Computed values

## TaNb6Zn (Pm-3)
DFT-PBEsol results
frequency of the lowest Γ-point optical mode (negative values denote imaginary frequencies): 95.19 cm-1

## TaPdS2 (No. 166)
DFT-PBEsol results
frequency of the lowest Γ-point optical mode (negative values denote imaginary frequencies): 77.38 cm-1
ab-plane electron-phonon resistivity at 300 K: 30.55 micro-ohm cm
c-axis electron-phonon resistivity at 300 K: 95.07 micro-ohm cm
electron-phonon coupling parameter: 0.443
average distance an electron travels between collisions at 300 K: 5.659 nm

## Zr5Ir (No. 65), on the lattice of Nb5Ir
DFT-PBEsol results
frequency of the lowest Γ-point optical mode (negative values denote imaginary frequencies): 126.8 cm-1

## ZrPtSe2Te2 (No. 156)
rVV10 results
frequency of the lowest Γ-point optical mode (negative values denote imaginary frequencies): 27.32 cm-1

## Ti2AgAl3 (No. 65)
DFT-PBEsol results
frequency of the lowest Γ-point optical mode (negative values denote imaginary frequencies): 119.7 cm-1
electron-phonon coupling parameter: 0.190
average distance an electron travels between collisions at 300 K: 9.434 nm

## WRuCo2 (No. 123)
DFT-PBEsol results
frequency of the lowest Γ-point optical mode (negative values denote imaginary frequencies): 130.4 cm-1

## AgNCO (No. 11)
r2SCAN+D3(BJ) results
frequency of the lowest Γ-point optical mode (negative values denote imaginary frequencies): 31.00 cm-1

## chalcopyrite copper gallium telluride
DFT-PBEsol results
frequency of the lowest Γ-point optical mode (negative values denote imaginary frequencies): 55.72 cm-1
isotropic average of the lattice thermal conductivity tensor at 300 K: 13.11 W/(m K)
phonon thermal conductivity perpendicular to the c-axis at 300 K: 12.96 W/(m K)
κph ∥ c at 300 K: 13.40 W/(m K)
direction-averaged lattice contribution to the thermal conductivity at 300 K with every element isotopically pure: 13.41 W/(m K)
measured: thermal conductivity = 0.064 W/(cm K) (chalcopyrite), thermal conductivity = 8 W/(m K) (polycrystal, 295 K, laser flash with Dulong-Petit heat capacity)

## Al4P3As (No. 115), -1% biaxial strain in the (001) plane
DFT-HSE06 results
frequency of the lowest Γ-point optical mode (negative values denote imaginary frequencies): 100.0 cm-1

## ZnCd4SSe4 (No. 44), +3% shear strain between [100] and [010]
MACE-MPA-0 (machine-learned potential) results
frequency of the lowest Γ-point optical mode (negative values denote imaginary frequencies): 32.70 cm-1

## Hf2Ir (I4/mmm)
DFT-PBEsol results
frequency of the lowest Γ-point optical mode (negative values denote imaginary frequencies): 115.1 cm-1
ab-plane electron-phonon resistivity at 300 K: 29.18 micro-ohm cm
c-axis electron-phonon resistivity at 300 K: 26.19 micro-ohm cm
average distance an electron travels between collisions at 300 K: 5.785 nm

## CsRb2AuF4 (No. 44)
PBE0 results
frequency of the lowest Γ-point optical mode (negative values denote imaginary frequencies): -178.7 cm-1